According to PBEsol+DMFT at 600 K, paramagnetic, tetragonal KCoO₂ (space group No. 129) (double counting: following, kelvin: 600) has a paramagnetic DMFT band gap of 2.5 eV, a largest long-lived local moment along one axis in paramagnetic DMFT of 3.6 μ_B and a largest instantaneous local magnetic moment along one axis from DMFT of 3.68 μ_B.

According to PBEsol+DMFT at 1200 K, paramagnetic, O3-type sodium chromite (double counting: following, kelvin: 1200) has a paramagnetic DMFT band gap of 3.0 eV, a largest long-lived local moment along one axis in paramagnetic DMFT of 2.9 μ_B and a largest instantaneous local magnetic moment along one axis from DMFT of 3.06 μ_B.

According to PBEsol+DMFT at 600 K with a fixed double counting, paramagnetic, monoclinic CoPtO₄ (space group No. 10) (double counting: fixed, kelvin: 600) has a paramagnetic DMFT band gap of 0.0 eV, a mass renormalisation factor within DMFT of 1.5, a γ_DMFT per f.u. of 17.1 mJ/(mol K²), a largest long-lived local moment along one axis in paramagnetic DMFT of 0.5 μ_B and a largest instantaneous local magnetic moment along one axis from DMFT of 1.38 μ_B.

At the PBEsol+DMFT at 600 K with a fixed double counting, paramagnetic level, hexagonal TiCoNi₂ (space group No. 194) (double counting: fixed, kelvin: 600) shows a paramagnetic DMFT band gap of 0.0 eV, a mass renormalisation factor within DMFT of 1.5, a γ_DMFT per f.u. of 14.1 mJ/(mol K²), a largest long-lived local moment along one axis in paramagnetic DMFT of 0.4 μ_B and a largest instantaneous local magnetic moment along one axis from DMFT of 1.62 μ_B.

According to PBEsol+DMFT at 600 K, paramagnetic, quadruple perovskite NaCu₃V₄O₁₂ (double counting: following, kelvin: 600) has a paramagnetic DMFT band gap of 0.0 eV, a mass renormalisation factor within DMFT of 2.9, a γ_DMFT per f.u. of 89.1 mJ/(mol K²), a largest long-lived local moment along one axis in paramagnetic DMFT of 0.6 μ_B and a largest instantaneous local magnetic moment along one axis from DMFT of 1.54 μ_B.

At the PBEsol+DMFT at 600 K, paramagnetic level, hexagonal cobalt monochloride (space group No. 194) (double counting: following, kelvin: 600) shows a paramagnetic DMFT band gap of 2.3 eV, a largest long-lived local moment along one axis in paramagnetic DMFT of 1.9 μ_B and a largest instantaneous local magnetic moment along one axis from DMFT of 1.97 μ_B.

When MnBr2 (P-3m1) is measured, the band gap is 5.1 eV (film, 2 layers, 1.7 K, scanning tunnelling spectroscopy). According to PBEsol+DMFT at 600 K, paramagnetic, trigonal manganese(II) bromide (space group No. 164) (double counting: following, kelvin: 600) has a paramagnetic DMFT band gap of 4.4 eV, a largest long-lived local moment along one axis in paramagnetic DMFT of 4.9 μ_B and a largest instantaneous local magnetic moment along one axis from DMFT of 4.87 μ_B.

At the PBEsol+DMFT at 600 K with a fixed double counting, paramagnetic level, orthorhombic V₂FePt₃ (space group No. 65) (double counting: fixed, kelvin: 600) shows a paramagnetic DMFT band gap of 0.0 eV, a mass renormalisation factor within DMFT of 2.3, a γ_DMFT per f.u. of 38.1 mJ/(mol K²), a largest long-lived local moment along one axis in paramagnetic DMFT of 1.7 μ_B and a largest instantaneous local magnetic moment along one axis from DMFT of 2.38 μ_B.

At the PBEsol+DMFT at 600 K with a fixed double counting, paramagnetic level, hexagonal Y₅Zr₃Ni₁₆As₁₂ (space group No. 189) shows a paramagnetic DMFT band gap of 0.0 eV, a mass renormalisation factor within DMFT of 1.3, a γ_DMFT per f.u. of 53.8 mJ/(mol K²), a largest instantaneous local magnetic moment along one axis from DMFT of 0.99 μ_B and a largest long-lived local moment along one axis in paramagnetic DMFT of 0.1 μ_B.

At the PBEsol+DMFT at 600 K with no U on the anions, paramagnetic level, rhombohedral LiMn₂SbO₆ (space group No. 146) (double counting: following, kelvin: 600) shows a paramagnetic DMFT band gap of 2.0 eV, a largest long-lived local moment along one axis in paramagnetic DMFT of 4.7 μ_B and a largest instantaneous local magnetic moment along one axis from DMFT of 4.77 μ_B.

According to PBEsol+DMFT at 600 K, paramagnetic, tetragonal rhodium dioxide (space group No. 136) (double counting: following, kelvin: 600) has a paramagnetic DMFT band gap of 0.0 eV, a mass renormalisation factor within DMFT of 1.3, a γ_DMFT per f.u. of 6.3 mJ/(mol K²), a largest long-lived local moment along one axis in paramagnetic DMFT of 0.3 μ_B and a largest instantaneous local magnetic moment along one axis from DMFT of 1.36 μ_B.

According to PBEsol+DMFT at 1200 K with a fixed double counting, paramagnetic, trigonal Co₈H (space group No. 164) (double counting: fixed, kelvin: 1200) has a paramagnetic DMFT band gap of 0.0 eV, a mass renormalisation factor within DMFT of 1.9, a γ_DMFT per f.u. of 114.7 mJ/(mol K²), a largest long-lived local moment along one axis in paramagnetic DMFT of 0.9 μ_B and a largest instantaneous local magnetic moment along one axis from DMFT of 1.63 μ_B.